{"compound": "MnPt₂AsF₃", "space_group": "P-1", "method": "r2SCAN+rVV10", "volume [Å3/atom]": 16.0}
{"compound": "Hf2CuAu3", "space_group": "P4/nmm", "method": "DFT-r2SCAN", "volume [Å3/atom]": 17.6}
{"compound": "As₄Te₅", "space_group": "P2₁/m", "system": "at 1 GPa", "method": "rev-vdW-DF2", "volume [Å3/atom]": 30.5}
{"compound": "Nb₅Mo₃", "space_group": "P4/mmm", "method": "DFT-PBEsol", "volume [Å3/atom]": 16.6}
{"compound": "ErMn₂H₆", "space_group": "F-43m", "method": "DFT-r2SCAN", "volume [Å3/atom]": 7.9}
{"compound": "NaBiNiWO6", "space_group": "P21", "method": "DFT-HSE06", "volume [Å3/atom]": 11.8}
{"compound": "InGaTe₂", "space_group": "I4cm", "method": "PET-MAD-S 1.6 (machine-learned potential)", "volume [Å3/atom]": 31.1}
{"compound": "AuPt₂Zn", "space_group": "I-4m2", "method": "DFT (LDA)", "volume [Å3/atom]": 14.9}
{"compound": "LaAgMg₄In", "space_group": "P4/mmm", "method": "DFT-HSE06", "volume [Å3/atom]": 25.1}
{"compound": "Cs₅PTe", "space_group": "P4/mmm", "method": "r2SCAN+rVV10", "volume [Å3/atom]": 46.2}
{"compound": "Rh₂B", "space_group": "R3m", "system": "no spin", "method": "DFT-r2SCAN", "volume [Å3/atom]": 11.5}
{"compound": "Sc₂Ga₄AlInO₁₂", "space_group": "C2", "system": "-2% uniaxial strain along [100]", "method": "DFT-r2SCAN", "volume [Å3/atom]": 11.4}
{"compound": "KInSb3P", "space_group": "Pnma", "method": "DFT-r2SCAN", "volume [Å3/atom]": 33.0}
{"compound": "Mg₄TeSe₃", "space_group": "Pm-3m", "method": "DFT (LDA)", "volume [Å3/atom]": 21.0}
{"compound": "Na₂HoWO₄(PO₄)", "space_group": "Ibca", "method": "DFT-r2SCAN", "volume [Å3/atom]": 14.3}
{"compound": "PdTeBrCl", "space_group": "P-1", "method": "r2SCAN+rVV10", "volume [Å3/atom]": 25.5}
{"compound": "Sc₂SeS", "space_group": "P6₃/mmc", "method": "DFT-r2SCAN", "volume [Å3/atom]": 19.2}
{"compound": "Hf3ZrCo8", "space_group": "R3m", "method": "DFT-r2SCAN", "volume [Å3/atom]": 13.7}
{"compound": "CsCl-type InSe", "space_group": "Pm-3m", "method": "DFT-PBEsol", "volume [Å3/atom]": 22.5}
{"compound": "Cr3Ir", "space_group": "Pm-3n", "system": "at 10 GPa", "method": "MS2", "volume [Å3/atom]": 11.7, "measured": "Cr3Ir (Pm-3n) at ambient pressure: volume = 12.85 Å³/atom (diffraction)"}
{"compound": "CuZrF₆", "space_group": "P2/c", "method": "SevenNet-l3i5 (machine-learned potential)", "volume [Å3/atom]": 15.4}
{"compound": "BaIrIn₂", "space_group": "Cmcm", "system": "at 1 GPa", "method": "MACE-MPA-0 (machine-learned potential)", "volume [Å3/atom]": 26.3, "measured": "BaIrIn2 (Cmcm) at ambient pressure: volume = 25.71 Å³/atom (diffraction)"}
{"compound": "SrPbCdO₄", "space_group": "P2/m", "method": "DFT-r2SCAN", "volume [Å3/atom]": 14.5}
{"compound": "Hf₃RuN", "space_group": "Cmcm", "method": "DFT-r2SCAN", "volume [Å3/atom]": 16.2}
{"compound": "Ti₄PdCu", "space_group": "Cmmm", "method": "PET-OMat-S (machine-learned potential)", "volume [Å3/atom]": 15.8}
{"compound": "Zr₃NbFe₄P₄", "space_group": "Pm", "method": "DFT-PBEsol", "volume [Å3/atom]": 13.3}
{"compound": "ZrTi₃Si₄O₁₆", "space_group": "C2", "method": "DFT-r2SCAN", "volume [Å3/atom]": 9.1}
{"compound": "Sc2SiGeO7", "space_group": "Cm", "method": "DFT-r2SCAN", "volume [Å3/atom]": 12.0}
{"compound": "La6MoO12", "space_group": "R-3", "method": "DFT-HSE06", "volume [Å3/atom]": 15.9}
{"compound": "CrTi₂Te₄", "space_group": "C2/m", "method": "DFT-r2SCAN", "volume [Å3/atom]": 25.3}
{"compound": "SrIn6", "space_group": "P4/nbm", "method": "DFT-r2SCAN", "volume [Å3/atom]": 28.3}
{"compound": "Dy2MgTiO6", "space_group": "P21/c", "method": "r2SCAN+rVV10", "volume [Å3/atom]": 11.1}